Calculated properties

Calculations on diffusion of interstitial phosphorus in zircon-type hafnium(IV) silicate (-1 charge state) with DFT (r2SCAN) (remark: this method missed its lab check) yield an E_mig for diffusion along [0 0 1] of 0.94 eV.
With hybrid DFT (HSE06), we obtain for α-hydrogen iodate(001) (O termination above I, from the bulk band edges) a surface ionization energy of 8.61 eV.
Calculations on YBiMg2O6 [R3, no. 146] with DFT (r2SCAN) yield a maximum Pockels coefficient r_max of 5.44 pm/V, a maximum n³r of 47.9 pm/V and a largest electro-optic n³r normalised to the permittivity along the field of 3.64 pm/V.
With DFT (r2SCAN), we obtain for KAgTeF6 [P3, no. 143] a minimum Te–F interatomic distance of 1.95 Å, a minimum Ag–F interatomic distance of 2.31 Å and a minimum K–F interatomic distance of 2.67 Å.
With DFT (r2SCAN), we obtain for Sc2AgAu2 [P4/mbm, no. 127] a daylight transmission at 10 nm thickness of 35 %, a spectral extent of optical hyperbolicity of 0.00 eV and a mean ε2 over 800–2500 nm (interband only, no Drude term) of 33.
With DFT (r2SCAN), we obtain for Cu3Au12In [P4/mmm] an Im ε_inter at ħω = 0.5 eV of 102, an Im ε_inter at ħω = 0.75 eV of 35, an Im ε_inter at ħω = 1 eV of 14, an Im ε_inter at ħω = 1.25 eV of 7.1, an Im ε_inter at ħω = 1.5 eV of 4.2 and an Im ε_inter at ħω = 2 eV of 4.0.
Calculations on CuHgPdO4 [Imma, no. 74] with r2SCAN+U yield an enthalpy of formation of -0.62 eV atom⁻¹.
With DFT (r2SCAN), we obtain for ceria (ceric oxide) [Fm-3m, no. 225] an atomic volume of 13.4 A^3/atom. In experiments on it, the volume is 13.18 Å³/atom (298 K, diffraction).
With r2SCAN+U, we obtain for Sr3Fe2O5 [Immm, no. 71] a 3d orbital population per Fe atom (occupied states) of 6.1, a barycentre of the filled part of the Fe 3d band referenced to the valence band edge Ev of -3.96 eV, a 2p orbital population per O atom (occupied states) of 5.3 and a barycentre of the filled part of the O 2p band referenced to the valence band edge Ev of -2.70 eV.
With r2SCAN+U, we obtain for LaMoO4 [Cmcm] an average volume of lanthanum atoms by Bader partitioning of 18.2 Å³, an average volume of molybdenum atoms by Bader partitioning of 11.2 Å³ and an average volume of oxygen atoms by Bader partitioning of 15.5 Å³.
With DFT (r2SCAN), we obtain for Cu2ZnSnS4 (copper zinc tin sulphide) [P-42c, no. 112] a bandgap pressure coefficient αP of 39.0 meV/GPa, a theoretical derivative of the band gap with respect to ln V of -3.01 eV, a theoretical hydrostatic deformation potential of the lowest direct gap (dE/d ln V) of -3.01 eV and a hydrostatic bulk modulus of 77.2 GPa. Experimentally, Cu2ZnSnS4 (ordered kesterite, I-4) has a bulk modulus of 74 GPa (300 K, high-pressure powder XRD).
Calculations on Sc2WO6 [P4_2/mnm, no. 136] (absolute temperature 300 K) with DFT (r2SCAN) yield an ω at 50% κph accumulation of 75 cm-1 and an ω at 90% κph accumulation of 219 cm-1.
With r2SCAN shifted to the HSE06 gap, we obtain for K5NaO3 [C2/m, no. 12] a refractive index extrapolated to infinite wavelength of 1.71, an ion-clamped dielectric constant of 2.91, a refractive index at 589 nm of 1.92, a Δn (long-wavelength limit) of 0.069, an optical birefringence at 589 nm of 0.175 and a direct absorption edge (α = 1 μm⁻¹) of 2.13 eV.
Calculations on Ba2LaFe3O9 [P-3m1, no. 164] with DFT (r2SCAN) yield an energy above the hull (EAH) of 22 meV per atom, a cohesive energy of 5.59 eV atom⁻¹ and a crystallographic density Dx of 6.63 g/cm3.
With DFT (r2SCAN), we obtain for Ag2ZnIn2S5 [Cm] an ε_elec from r2SCAN of 6.49.
With HSE06+SOC, we obtain for holes in Bi2S6O21 [P-1, no. 2] (remark: The holes are so heavy that they may hop rather than move in bands, which the calculation assumes) a thermopower S with 1e+18 carriers/cm³ at 600 K of 765 μV K⁻¹, a thermopower S with 1e+19 carriers/cm³ at 600 K of 567 μV K⁻¹, a thermopower S with 1e+20 carriers/cm³ at 600 K of 369 μV K⁻¹ and a thermopower S with 1e+21 carriers/cm³ at 600 K of 183 μV K⁻¹.
With DFT (r2SCAN), we obtain for YTiSbO6 [P-31c, no. 163] an average on-site force constant of Y of 172 N/m, an average on-site force constant of Ti of 336 N/m, an average on-site force constant of Sb of 603 N/m and an average on-site force constant of O of 218 N/m.
With DFT (r2SCAN), we obtain for SrPd2Ge [Pnma, no. 62] a free-carrier plasma frequency of 3.41 eV, a root-mean-square Fermi velocity of 4.71 ×10⁵ m/s, a bulk resistivity × electron mean free path of 21.1 ×10⁻¹⁶ Ω m², a min. plasma freq. of 2.89 eV, a ħω_p (max) of 4.12 eV and a ρλ product along the best axis of 15.1 ×10⁻¹⁶ Ω m².
With r2SCAN with HSE06 band edges, we obtain for an oxygen interstitial (O_i) in post-aragonite barium carbonate (remark: further charges may be stable) a ZPL energy for electron capture by the -1 charge state of 4.15 eV, an E_rel (e⁻ capture at q = -1) of 1.92 eV, an average phonon energy ⟨ħω⟩ for electron trapping at a defect of charge -1 of 87 meV, a lower-bound Huang-Rhys factor for capture of an electron by the defect with charge -1 of 22.0, a classical CC-diagram barrier to nonradiative electron trapping by a defect of charge -1 of 0.64 eV and a PL peak position for radiative electron capture by the -1 charge state of 2.23 eV.
With DFT (r2SCAN), we obtain for GdNi2Ir3 [P6/mmm, no. 191] a Gd spin moment magnitude (with SOC) of 7.01 Bohr magnetons and a total ms (with SOC) of 6.83 μB per formula unit.
With OFR2, we obtain for a substitutional zirconium impurity at the titanium site (ZrTi) in Ti2MoSb [P4/mmm, no. 123] (site fraction 1/16) a substitution energy of 0.20 eV.
Calculations on ThRu2 [Fd-3m, no. 227] (treated as non-magnetic) with DFT (r2SCAN) yield an enthalpy of formation of -0.30 eV atom⁻¹. As measured, ThRu2 (Fd-3m) has a formation enthalpy of -86.5 kJ/mol (by direct synthesis calorimetry).
With r2SCAN+rVV10, we obtain for P4/mmm MnIr(112) on Pnma Nd2S3(100) a minimum atom–atom distance between film and substrate of 2.36 Å and a dipole potential step across the interface of -0.591 eV.
With DFT (r2SCAN), we obtain for Ba5Zr2N6 [C2/c, no. 15] a 5p orbital population per Ba atom (occupied states) of 5.9, a barycentre of the filled part of the Ba 5p band referenced to the valence band edge Ev of -12.36 eV, a 4d orbital population per Zr atom (occupied states) of 2.5, a barycentre of the filled part of the Zr 4d band referenced to the valence band edge Ev of -1.81 eV, a 2p orbital population per N atom (occupied states) of 4.5 and a barycentre of the filled part of the N 2p band referenced to the valence band edge Ev of -1.11 eV.
Calculations on I2Br [C2, no. 5] (uniaxial strain ε = -1% along [100]) with r2SCAN+D3(BJ) yield an atomic volume of 40.3 A^3/atom.
Calculations on Ag2In2STe2Se [C2, no. 5] with hybrid DFT (HSE06) yield a mean nearest-neighbour (NN) distance of tellurium for a coordination number of 4 of 2.790 Å and a mean nearest-neighbour (NN) distance of selenium for a coordination number of 4 of 2.682 Å.
With PBE0, we obtain for La2P2SeS [Pnma, no. 62] a theoretical bandgap energy of 1.47 eV.
Calculations on LuNiO3 (lutetium nickelate) [P2_1/c, no. 14] with r2SCAN+U yield a heat capacity per unit mass at 300 K of 0.350 kJ/(kg K).
With r2SCAN+U, we obtain for CaFe3(CO3)4 [R3] a density-of-states mass of conduction electrons of 7.6 mₑ, an electron effective density of states (Nc) at 300 K of 5.3e+20 cm⁻³, a splitting between the lowest CB and the next like-spin CB of 0.02 eV, a density of states effective mass of holes of 27 mₑ, a NV (300 K) of 3.6e+21 cm⁻³ and an energy separation to the next valence band of the same spin of 0.00 eV.
With r2SCAN+D3(BJ), we obtain for TiPb2S3Se3 [P3m1, no. 156] an enthalpy of formation of -0.52 eV atom⁻¹.
Calculations on Ba2LaCu5S6 [C2/m, no. 12] with r2SCAN shifted to the HSE06 gap yield a refractive index at 589 nm for light polarized at 17° to a of 2.78, a refractive index at 589 nm at 19° to the c axis of 2.88 and a refractive index at 589 nm for light polarized along b of 2.88.
With r2SCAN+rVV10, we obtain for GeAsTe3 [P2_1/m, no. 11] an elastic tensor component C46 of 3.2 GPa.